Simulation summary

* NaCo2InF8 in Cmmm: r2SCAN+U volume per atom 12.8 Å3/atom
* C4H6F4Li2N2O11S4 in P-1, No. 2: r2SCAN+rVV10 volume per atom 11.8 Å3/atom; vs experiment: volume 12.76 Å³/atom (223 K, diffraction)
* C17H10BrNO4 in P2_1, No. 4: r2SCAN+rVV10 volume per atom 10.8 Å3/atom
* Ce3CrN6 in Cmc21: r²SCAN volume per atom 14.4 Å3/atom
* Sn2MgO3 in P3m1, No. 156: DFT-LDA (remark: doubtful: it relaxed to a cell whose proportions differ from the given one's by over 8%) volume per atom 16.2 Å3/atom
* In7N2P4As in R3m, No. 160, -1.5% strain applied along the [11-20] axis: GFN1-xTB (tight binding) volume per atom 23.9 Å3/atom
* ZnMg4O5 in C2/m, No. 12: vdW-DF3-opt2 volume per atom 9.5 Å3/atom
* NpP in P6_3/mmc, No. 194: HSE (remark: doubtful: it relaxed to a cell whose proportions differ from the given one's by over 8%) volume per atom 25.4 Å3/atom
* WS3 in Imma, No. 74: r²SCAN volume per atom 19.4 Å3/atom
* Hg2SiF5 in Cm, No. 8: r2SCAN+rVV10 volume per atom 17.3 Å3/atom
* Pb16O15S in Cm: HSE06+D3 volume per atom 19.1 Å3/atom
* Zn4Se3Te in Cm, No. 8: GGA-PBEsol volume per atom 23.7 Å3/atom
* B2 OsTi: r2SCAN+D4 volume per atom 14.5 Å3/atom; vs experiment: volume 14.47 Å³/atom (diffraction)
* ZnMg3O4 in Pmm2, No. 25, (001) biaxial strain, ε = +1.5%: PET-OMat-S (machine-learned potential) volume per atom 11.6 Å3/atom
* CoBaRbH6 in F-43m, No. 216: r²SCAN volume per atom 14.0 Å3/atom
* HfLi2O3 in Cmmm, No. 65: r²SCAN volume per atom 10.6 Å3/atom